| Compound | Space group | Case | Functional | Remark | Result | expt. |
|---|---|---|---|---|---|---|
| Ga$_{4}$K$_{4}$Na$_{4}$Ni$_{3}$ | No. 164 | - | r2SCAN+rVV10 | - | volume 32.6 Å³/atom | - |
| Hf$_{2}$Ir$_{5}$Ni | No. 123 | - | r2SCAN | - | net magnetic moment 0.00 μB/atom | - |
| Sn2Sb2O3F12 | R-3c | - | HSE06+D3 | - | net magnetic moment 0.00 μB/atom | - |
| C$_{2}$SiZr | No. 156 | - | LDA | doubtful | mean electron effective mass 0.24 m_e | - |
| Br$_{6}$NaO$_{2}$Os$_{2}$ | No. 71 | - | rev-vdW-DF2 | - | net magnetic moment 0.00 μB/atom | - |
| fcc copper | - | (001) in-plane biaxial strain of +1.6%, no out-of-plane cell relaxation | PBEsol | - | phonon-limited resistivity at 300 K 1.8 μΩ cm | unstrained Cu (Fm-3m): resistivity 1.678 μΩ cm (polycrystal, 293 K, handbook value) |
| BeSc2S4 | Fd-3m | - | r2SCAN | - | formation energy -1.84 eV/atom | - |
| hcp cadmium | - | (10-10) biaxial strain, ε = +0.75% | PBE | - | volume 22.2 Å³/atom | unstrained Cd (P63/mmc): volume 21.59 Å³/atom (diffraction) |
| brannerite-type manganese metavanadate | - | - | r2SCAN+U+rVV10 | - | volume 11.1 Å³/atom | volume 11.39 Å³/atom (diffraction) |
| CsF$_{2}$Na | No. 166 | (0001) biaxial strain, ε = +1% | HSE06@PBE | - | theoretical smallest direct gap 7.463 eV | - |
| P$_{4}$RuSi$_{4}$ | No. 1 | - | an optimally tuned hybrid (PBE-based, with a spin-orbit correction) | - | theoretical excess of the least direct gap over the band gap, by the optimally tuned hybrid 0.25 eV | - |
| CrCsP$_{2}$S$_{7}$ | No. 5 | - | PBE | - | largest atomic moment 2.60 μB; magnetisation 0.00 T; lead of parallel spins over the best other order -10 meV per magnetic atom | - |
| CsFeO$_{2}$ | No. 186 | - | r2SCAN+U | - | net magnetic moment 0.00 μB/atom | - |
| ReTc$_{3}$ | No. 187 | - | PBEsol with the coupling to phonons | - | Sommerfeld coefficient γ 11.61 mJ/(mol K²) | - |
| Ti3Mo2Si3 | P63/mcm | - | r2SCAN | - | density 5.79 g/cm³; energy above competing phases 39 meV/atom; cohesive energy 5.59 eV/atom; states at Fermi level 0.43 per eV per atom | - |
| FeO$_{6}$SbV | No. 102 | - | r2SCAN | - | density 5.65 g/cm³; energy above competing phases 0 meV/atom; cohesive energy 5.16 eV/atom | - |